At the r²SCAN+rVV10 level, AuBi₂Sr (No. 63) shows an atomic volume of 30.2 Å³/atom. When As2BaO8Zn2 (P21/c) is measured, the volume is 15.90 Å³/atom (diffraction). According to r2SCAN, As₂BaO₈Zn₂ (No. 148) has an atomic volume of 13.1 Å³/atom. As measured, AuIn2 (Fm-3m) has a volume of 22.91 Å³/atom (diffraction). According to r2SCAN, AuIn2 (Fm-3m) has an atomic volume of 23.7 Å³/atom. According to r2SCAN, Ag₈As₄Ba (No. 87) has an atomic volume of 21.2 Å³/atom. According to PET-MAD-S 1.6 (machine-learned potential), Ga₅N₄Sb (No. 160) has an atomic volume of 14.5 Å³/atom. At the optB86b-vdW level, Cu₂GeS₆Sb₂ (No. 112) shows an atomic volume of 23.8 Å³/atom. According to PET-MAD-S 1.6 (machine-learned potential), Hg₂P₂Sr (No. 164) has an atomic volume of 24.3 Å³/atom. According to PET-OMat-S (machine-learned potential), MgCd2Ge3As6 (C2) has an atomic volume of 26.2 Å³/atom. According to optB88-vdW, CaAg2S2 (P-3m1) has an atomic volume of 20.8 Å³/atom. At the r2SCAN level, Mn3FeRh2As3 (Amm2) shows an atomic volume of 14.8 Å³/atom. At the r2SCAN level, Co₄HfPt (No. 216) shows an atomic volume of 12.9 Å³/atom. Experimentally, Cu2O5S2Sc2Sr3 (I4/mmm) has a volume of 15.42 Å³/atom (diffraction). At the HSE06+D3 level, Cu₂O₅S₂Sc₂Sr₃ (No. 139) shows an atomic volume of 14.7 Å³/atom. According to r²SCAN+U+rVV10, CsMnIn2Br5 (I4/mcm) has an atomic volume of 33.0 Å³/atom. At the MACE-MPA-0 (machine-learned potential) level, La2Co3Ir3Rh4 (Imm2) shows an atomic volume of 17.0 Å³/atom. According to r²SCANh, LuNaO₆Rb₃Ta (No. 5) has an atomic volume of 15.5 Å³/atom. At the HSEsol level, BaO₃Zn₂ (No. 71) shows an atomic volume of 12.9 Å³/atom. According to r2SCAN, Ba3SrMg4 (P4/mmm) (+1.5% uniaxial strain along [001]) has an atomic volume of 40.6 Å³/atom. At the r²SCAN+rVV10 level, Cd₂HgSeTe₂ (No. 36) shows an atomic volume of 32.6 Å³/atom. At the BEEF-vdW level, AgTiZn₆ (No. 123) shows an atomic volume of 15.7 Å³/atom. Experiment gives HgO2Sr (P3221) a volume of 20.14 Å³/atom (diffraction). At the SG4 level, HgO₂Sr (No. 166) shows an atomic volume of 20.2 Å³/atom. According to PET-OMat-S (machine-learned potential), FeV₂ (No. 164) has an atomic volume of 12.2 Å³/atom. According to PBEsol, Co₃GaSc₂Zr₂ (No. 99) (periodic 2/2 multilayer) has an atomic volume of 15.9 Å³/atom. According to r2SCAN, Au₂F₅ (No. 15) has an atomic volume of 15.7 Å³/atom. In experiments on C3Lu2N6 (R32), the volume is 15.16 Å³/atom (293 K, diffraction). At the SCAN+rVV10 level, C₃Lu₂N₆ (No. 155) shows an atomic volume of 14.9 Å³/atom.